First-principles data

According to a learned potential, on a structure that the potential relaxed and DFT didn't, Au<sub>2</sub>ZrGa (Fm-3m) has an equilibrium volume V<sub>0</sub> from ML force field relaxation only (no DFT relaxation) of 17.62 Å3/atom, an E<sub>f</sub> (MLIP energy and geometry, not DFT-relaxed) of -0.464 eV/atom and an energy relative to competing phases from a machine-learning potential, on a geometry optimized with the potential but not with DFT of 84 meV per atom.

At the DFT (r2SCAN) level, Th<sub>2</sub>CO<sub>2</sub> (P-3m1) shows a net magnetization of 0.0 Bohr magnetons per atom.

According to DFT (PBEsol), YMoSbO<sub>6</sub> (Pca2<sub>1</sub>) has a ΔE<sub>f</sub> of -2.3 eV/atom.

According to PET-OMat-S (machine-learned potential), neutral copper at an interstitial site in GaAlPSb (Pmm2) (32-site supercell, all Δμ = 0 relative to the elemental phases) has a ΔE<sub>f</sub> of 1.2 eV.

According to r2SCAN, for one domain at 0 K, BaLaGaO4 (I4mm) has an unsigned longitudinal piezoelectric modulus d in the c direction of 1.2 pC/N.

At the PBE+D3(BJ) level, a sheet of CrI2 (Cmc21) (1 layer) shows a cleavage energy of 0.3 J/m².

According to DFT (PBE), CsCl-type ZrRu (at 8 gigapascals) has an average DOS within approximately ±0.2 eV of the Fermi level of 0.306 states/eV per atom, an average band velocity magnitude at E<sub>F</sub> of 7.025 10⁵ m/s, a directionally averaged bare plasma frequency of 5.014 eV and a (ρλ)_avg over directions of 15.42 10⁻¹⁶ Ω m².

At the DFT (r2SCAN) level, InGa<sub>2</sub>PSb<sub>2</sub> (I-4m2) (fixed InGa<sub>2</sub>PAs<sub>2</sub> cell) shows a calculated smallest direct gap of 0.375 eV.

At the hybrid DFT (HSE06) level, zincblende cadmium telluride (+2.4% uniaxial strain parallel to [110]) shows a calculated band-gap energy of 1.5 eV. When unstrained CdTe (F-43m) is measured, the band gap is 1.5 eV (bulk).

According to DFT (PBE), rocksalt lanthanum monotelluride (Fm-3m) has a mass per unit volume of 6.49 g/cc, a cohesive energy (E<sub>coh</sub>) of 4.92 eV/atom and a DOS at E<sub>F</sub> of 0.77 per eV per atom. Experimentally, LaTe (Fm-3m) has a density of 6.68 g/cm³ (cubic, theoretical density).

At the r2SCAN+rVV10 level, Rb2CdSnTe4 (I-42m) shows a mass per unit volume of 5.28 g/cc, an E<sub>compound</sub> − E<sub>competing</sub> phases of -34 meV per atom and a cohesive energy (E<sub>coh</sub>) of 2.86 eV/atom.

At the DFT (r2SCAN) level, sodium tetrachloropalladate (P4/mmm) (remark: without LO-TO splitting) shows a highest Γ-point phonon frequency of 336 cm-1.

According to RPBE, RbAu3S2 (C2/m) (-2.25% uniaxial strain along [010]) has a calculated smallest direct gap of 1.631 eV.

According to DFT (PBE), FeCrO<sub>3</sub> (R-3) has an average volume per atom of 10 Å3/atom.

According to PET-OMAD-S (machine-learned potential), LuNi2 Laves phase (Fd-3m) has an incompressibility of 133 GPa.

At the DFT (PBEsol) level, HfGeO4 (I41md) shows an incompressibility of 218 GPa. In the lab, HfGeO4 (I41/a) shows a bulk modulus of 242 GPa.

According to r2SCAN+rVV10+SOC, a sheet of SnGeF4 (P21) (1 layer) (remark: doubtful: it includes the strain energy of another functional's geometry) has a cleavage energy of 0.4 J/m².

According to r2SCAN+U, Nd<sub>2</sub>CoMnO<sub>6</sub> (P2<sub>1</sub>/m) has a degree of spin polarisation of a current flowing in the best direction of 0.0 %, a maximum altermagnetic splitting ΔE<sub>max</sub> of 0.00 eV, an average altermagnetic spin splitting of 0.000 eV and an E(lowest non-altermagnetic order) − E(lowest altermagnetic order) of -7.7 meV per magnetic atom.

At the PBE+D3 level, cubic zinc sulfide (-1% uniaxial strain parallel to [110]) shows a m<sub>e</sub>* of 0.18 m₀. In the lab, unstrained ZnS (zincblende, F-43m) shows an electron mass of 0.34 m_e (average mass at zone centre).

According to DFT (r2SCAN), Mg<sub>2</sub>Zn<sub>3</sub>Si<sub>4</sub>P<sub>9</sub> (C2) has an average volume per atom of 20 Å3/atom.

At the r2SCAN+rVV10 level, Zn<sub>2</sub>TeSe (P-4m2) shows a calculated band-gap energy of 1.5 eV. Measurements on ZnSe0.5Te0.5 (alloy, F-43m) find a band gap of 2.3 eV.

At the DFT (r2SCAN) level, L12 Mg<sub>3</sub>Sn shows an average volume per atom of 22 Å3/atom.

At the DFT (r2SCAN) level, β-chromium oxyhydroxide (Pnnm) shows an incompressibility of 225 GPa. Measurements on CrO2H (Pmn21) find a bulk modulus of 191 GPa (300 K, synchrotron X-ray diffraction to 6.2 GPa).

At the DFT (PBE) level, ZnTi(BO<sub>3</sub>)<sub>2</sub> (R-3) (compare: mixture) shows a volume per atom (PBE) of 9.43 Å3/atom and a PBE formation energy of -2.361 eV/atom.